Simulation summary

| compound | space group | case | theory | remark | result | measured |
|---|---|---|---|---|---|---|
| samarium nickel silicide (Sm$_{2}$Ni$_{3}$Si$_{5}$) | #72 | - | r2SCAN meta-GGA | - | volume-normalised absorption cross-section of a small spherical particle in water over 400–700 nm 14 μm²/μm³; volume-normalised absorption cross-section of a small spherical particle in water over 700–1350 nm 5.8 μm²/μm³ | - |
| α-copper(II) orthovanadate | - | - | r2SCAN meta-GGA | - | calculated direct band gap deformation potential ∂E$_{g}$,dir/∂ln V 2.06 eV; logarithmic derivative of the magnetic moment with respect to volume 0.11; K 48.0 GPa | bulk modulus 52 GPa (high-pressure synchrotron X-ray diffraction) |
| wakefieldite (yttrium orthovanadate) | - | (310) slab | r2SCAN meta-GGA | - | γ$_{surf}$ 0.81 J m-2 | - |
| C26H20N6O12 | P-1 | - | r2SCAN+rVV10 | - | conduction-band effective mass 15.00 m_e | - |
| C$_{8}$H$_{8}$Br$_{2}$ | #14 | - | r2SCAN+rVV10 | - | E$_{hull}$ 106 meV atom⁻¹; cohesive energy 4.69 eV per atom; mass per unit volume 2.19 g/cm³ | - |
| AgGaSiSe4 | I-4 | Si vacancy | r2SCAN+rVV10 with HSE06 band edges | further charges may be stable | 0–0 transition energy for electron capture starting from charge state 0 1.43 eV; relaxation energy for electron capture in charge state 0 1.08 eV; average phonon energy for electron capture in charge state 0 16 meV; Huang–Rhys factor S (lower bound, electron capture, q = 0) 69.3; classical nonradiative multiphonon (NMP) barrier for electron capture in charge state 0 0.03 eV | - |
| y-yttrium pyrosilicate | - | at 600 K | r2SCAN meta-GGA | - | κ$_{L}$ along a 3.6 W/m-K; phonon thermal conductivity along b 4.1 W/m-K; κ$_{ph}$ ∥ c 3.8 W/m-K | - |
| Heusler Ir$_{2}$MnGa(111) surface | - | top layer Ga, then Ir | r2SCAN meta-GGA | - | E$_{vac}$ − E$_{F}$ 4.79 eV | - |